DFT results

Task: estimate the r2SCAN+U result for tetragonal Fe3O4 (#141).
Answer: theoretical density 5.02 g/cc and ΔE vs. competing phases 15 meV atom⁻¹
Experimentally, Fe3O4 (inverse spinel, Fd-3m) has a density of 5.2 g/cm³.

Task: estimate the DFT-PBEsol result for tetragonal Al2InN3 (#119).
Answer: lowest q = 0 optical phonon frequency ν_opt (minus sign if imaginary) 156.6 cm-1, average lattice thermal conductivity at 300 K 87.27 W/mK, 300 K lattice thermal conductivity (LTC) transverse to the c axis 106.8 W/mK and average lattice thermal conductivity of the isotopically pure crystal at 300 K 87.82 W/mK

Task: estimate the DFT-r2SCAN result for rhombohedral PaNaO3 (#148).
Answer: E_form -3.24 eV atom⁻¹

Q: What does MACE-MPA-0 (machine-learned potential) give for HfTaCN (P4/mmm) (on the lattice of TiTaCN)?
A: The lowest q = 0 optical phonon frequency ν_opt (minus sign if imaginary) is 140.8 cm-1.

Q: What does DFT-PBEsol give for cubic CdCsCl3 (1.5 GPa)?
A: The lowest q = 0 optical phonon frequency ν_opt (minus sign if imaginary) is 45.99 cm-1.

Q: What does r2SCAN+rVV10 give for hexagonal Sn2InRbSe6 (#193)?
A: The theoretical density is 4.67 g/cc, the ΔE vs. competing phases is 10 meV atom⁻¹ and the atomization energy per atom is 3.36 eV atom⁻¹.
Experimentally, Sn2InRbSe6 (trigonal) has a density of 4.832 g/cm³ (single crystal, calculated from X-ray cell).

Q: What does r2SCAN+D4 give for orthorhombic WCuLiSe4 (#23)?
A: The E_form is -0.57 eV atom⁻¹.

Q: What does DFT (LDA) give for AlBAs2 (P-4m2)?
A: The cell volume per atom is 17.6 Å³ per atom.

Task: estimate the r2SCAN+rVV10 result for BaYAgSe3 (Cmcm).
Answer: theoretical density 5.92 g/cc, ΔE vs. competing phases -22 meV atom⁻¹ and atomization energy per atom 4.79 eV atom⁻¹

Q: What does DFT-PBE give for rutile-type ZrO2 (biaxially strained by -1.2% in the (100) plane)?
A: The lowest q = 0 optical phonon frequency ν_opt (minus sign if imaginary) is 119.7 cm-1, the mean high-frequency relative permittivity is 5.070 and the directionally averaged long-wavelength refractive index is 2.252.
In experiments on unstrained ZrO2 (phase not stated), the electronic permittivity is 4.8 (from refractive index squared) and the refractive index is 2.05 (at 525 nm, approximate, for 500-550 nm).

Q: What does TPSS give for orthorhombic Ga3PAs2 (#44)?
A: The cell volume per atom is 22.3 Å³ per atom.

Task: estimate the DFT-PBEsol result for orthorhombic NbTaN (#29).
Answer: theoretical density 12.13 g/cc and N(EF) 0.42 per eV per atom

Q: What does r2SCAN linear response give for tetragonal CoK2I2Br2 (#81) (transition: Curie)?
A: The Weiss constant θ from linear-response Jij is 2 K.

Q: What does DFT-PBEsol give for PtAu (R-3m)?
A: The resistivity of a square wire of width 8 nm at 300 K is 15.0 uOhm cm.

Task: estimate the PET-OMAD-S (machine-learned potential) result for L12 Al3Sc (#221).
Answer: E_form -0.47 eV atom⁻¹
Experiment gives Al3Sc (Pm-3m) a formation enthalpy of -174 kJ/mol, or -0.451 eV/atom (L12 ordered cubic, 300 K).

Q: What does r2SCAN+U give for triclinic Mo2Fe3O10 (#2)?
A: The calculated E_gap is 1.15 eV.

Q: What does r2SCAN+rVV10 give for SrCu2 (P6/mmm)?
A: The calculated E_gap is 0.00 eV.

Task: estimate the r2SCAN+U+rVV10 result for Tl3Fe2Cl9 (P63mc).
Answer: theoretical density 5.05 g/cc and ΔE vs. competing phases -2 meV atom⁻¹

Q: What does MACE-MPA-0 (machine-learned potential) give for Ta2VMoC2 (P3m1)?
A: The elastic stiffness constant C44 is 85.27 GPa, the Hill-averaged Poisson ratio is 0.318, the longitudinal sound velocity vl (polycrystalline) is 6.182 km s⁻¹, the transverse acoustic velocity vT in polycrystalline form is 3.196 km s⁻¹ and the θD^el is 455.1 K.

Q: What does r2SCAN+rVV10, averaged at 300 K give for KCdGeAs2 (P-1)?
A: The avg. mh* is 0.90 m0.

Q: What does DFT-PBEsol give for YPd2Be2 (P4/mmm)?
A: The E_form is -0.59 eV atom⁻¹.

Task: estimate the DFT-PBE result for AlN (Fm-3m).
Answer: calculated E_gap 4.41 eV
Experimentally, AlN (phase not stated) has a band gap of 5.9 eV (298 K, listed as indirect).

Task: estimate the DFT-PBE result for Ba2IrC2 (Pnma).
Answer: magnetic moment per atom 0.00 μB/atom

Q: What does DFT-PBE give for the (0001) surface plane of rhombohedral Rh6Ce2Ba (#166)?
A: The E_vac − EF is 2.25 eV.

Q: What does PBE+D3(BJ) give for a sheet of MoVS3Te (Pm) (1 layer)?
A: The cleaving energy is 0.62 J/m^2.

Task: estimate the DFT-PBEsol result for cubic Mg2GeO4 (#227) ((001) plane strained biaxially by +2.25%, remaining dimensions unchanged).
Answer: mean NN distance 1.885 Å, shortest center-to-vertex distance in the Mg coordination polyhedron 2.078 Å and longest Mg–X distance (X = first-shell neighbor) 2.112 Å

Q: What does DFT-PBEsol give for SiC (P3m1) (+0.75% biaxial strain in the (0001) plane)?
A: The G_VRH is 165.1 GPa, the VRH-averaged elastic modulus E is 386.8 GPa, the elastic stiffness constant C11 is 459.4 GPa, the elastic stiffness constant C12 is 76.29 GPa and the elastic stiffness constant C13 is 50.76 GPa.
As measured, unstrained SiC (hexagonal (α), P63mc) has a shear modulus of 168.3 GPa (293 K). As measured, unstrained SiC (phase not stated) has a Young's modulus of 450 GPa (ceramic, 298 K).

Task: estimate the r2SCAN+D3(BJ) result for a two-dimensional (2D) nanosheet of monoclinic Sb3GaSeS3Te2 (#8) (layer count 1).
Answer: cleaving energy 0.32 J/m^2

Q: What does r2SCANh give for monoclinic MgNa2GeO4 (#7)?
A: The calculated E_gap is 4.96 eV.

Task: estimate the PBEsol, Reuss's bound at 300 K result for Ni3Ga4Al3 (Im-3m).
Answer: PBEsol-calculated K_Reuss at 300 K 115.6 GPa

Q: What does DFT-PBEsol give for alpha-Ti (biaxially strained by +1.6% in the (0001) plane)?
A: The calculated E_gap is 0.00 eV.
When unstrained Ti (P63/mmc) is measured, the band gap is 0 eV (a metal, no gap).

Task: estimate the DFT-r2SCAN result for cubic GaNi3 (#221).
Answer: bulk modulus B 203 GPa